{"formula": "Au3Cu2 intermetallic", "sg": "Immm", "xc": "DFT-r2SCAN", "ΔHf [eV atom⁻¹]": -0.05}
{"formula": "K3Sm2ErO6 (potassium samarium erbium oxide)", "sg": "C2/m", "xc": "r²SCAN shifted to the HSE06 gap", "zero-frequency electronic refractive index": 1.82, "high-frequency relative permittivity": 3.30, "real part of the complex refractive index at 589 nm": 1.85, "optical birefringence (λ → ∞)": 0.080, "birefringence at a wavelength of 589 nm": 0.087, "Abbe's number": 40}
{"formula": "C9H12N4O", "sg": "P21", "xc": "r²SCAN+rVV10", "elastic constant C46 [GPa]": -1.8}
{"formula": "SrCu2O2", "sg": "I41/amd", "case": "Tm on Sr's site, in the growth that favours it most", "xc": "r²SCAN with HSE06 band edges", "defect formation energy of the +1 charge state for EF at the valence band edge [eV]": 0.11, "defect formation energy of the -1 charge state for EF at the valence band edge [eV]": 6.20}
{"formula": "ZnNi2O3(O2)", "sg": "C2/m", "xc": "r²SCAN+U", "remark": "has imaginary modes", "min. phonon freq. (imag. as negative) [cm⁻¹]": -248}
{"formula": "SrPd3CuB (strontium palladium copper boride)", "sg": "P6/mmm", "xc": "DFT-HSE06", "electronic density of states near the Fermi level (within about 0.4 eV) [states/eV per atom]": 0.235}
{"formula": "KBa7Fe2Ti3Nb3O24", "sg": "R3m", "xc": "PBEsol+U", "static relative permittivity": 141.9}
{"formula": "rock-salt YbSe", "sg": "Fm-3m", "experiment": "bulk modulus = 61 GPa (powder, high-pressure X-ray diffraction)", "xc": "BEEF-vdW", "bulk modulus B [GPa]": 43}
{"formula": "γ-LiBO2", "xc": "DFT-r2SCAN", "NLO coefficient d_powder [pm/V]": 0.54, "largest nonlinear optical coefficient d with fundamental and second harmonic polarised in the same direction [pm/V]": 0.74, "Miller's delta [pm/V]": 0.091}
{"formula": "PtNi8 intermetallic", "sg": "I4/mmm", "case": "(100) slab, 3.7 Å film", "xc": "DFT-HSE06", "remark": "doubtful: the cells may be in different spin or electronic states, so their differences needn't come from the stated change", "magnetic moment per atom [μB per atom]": 0.93}
{"formula": "Sr2CaCu9 intermetallic", "sg": "R-3m", "xc": "DFT-r2SCAN", "principal component of the electric field gradient at the strontium site [×10²¹ V/m²]": -1.53, "EFG asymmetry parameter η at the Sr site": 0.00, "magnitude of CQ(Sr) [MHz]": 11.3, "highest nuclear quadrupole resonance frequency of strontium [MHz]": 1.88, "principal component of the electric field gradient at the calcium site [×10²¹ V/m²]": 3.34, "EFG asymmetry parameter η at the Ca site": 0.00}
{"formula": "Hg2Cr2O8·H2O", "sg": "C2/c", "xc": "r²SCAN+rVV10", "electron band mass [m_0]": 3.40}